When Ba2 Ca1 Li2 N6 Si2 Sr1 [No. 15] is calculated with an estimate of Ce³⁺'s light (r²SCAN+U ΔSCF and a learned potential's force constants, scaled to measurement), the est. Ce(III) 5d-to-4f transition energy in emission is 0.82 eV.
When monetite (CaHPO$_4$) [No. 1] is calculated with an estimate of Ce³⁺'s light (r²SCAN+U ΔSCF and a learned potential's force constants, scaled to measurement), the est. Ce(III) 5d-to-4f transition energy in emission is 3.57 eV.
We ran an estimate of Ce³⁺'s light (PBEsol ΔSCF and a learned potential's force constants, scaled to measurement) on Ga6 O14 Sr5 [No. 14] and found that its est. Ce(III) 5d-to-4f transition energy in emission is 2.63 eV.
We ran an estimate of Ce³⁺'s light (r²SCAN+U ΔSCF and a learned potential's force constants, scaled to measurement) on Ba1 La1 N1 O3 Si1 [No. 19] and found that its est. Ce(III) 5d-to-4f transition energy in emission is 2.64 eV.
When Ba2 H1 Hf1 Lu1 O5 [No. 28] is calculated with an estimate of Ce³⁺'s light (r²SCAN+U ΔSCF and a learned potential's force constants, scaled to measurement) (remark: in a strongly distorted host), the est. Ce(III) 5d-to-4f transition energy in emission is 1.57 eV.
When N8 Si5 Sr2 [No. 9] is calculated with an estimate of Ce³⁺'s light (r²SCAN+U ΔSCF and a learned potential's force constants, scaled to measurement), the est. Ce(III) 5d-to-4f transition energy in emission is 2.65 eV.
We ran an estimate of Ce³⁺'s light (r²SCAN+U ΔSCF and a learned potential's force constants, scaled to measurement) on I6 Li3 Y1 [No. 5] and found that its est. Ce(III) 5d-to-4f transition energy in emission is 3.07 eV.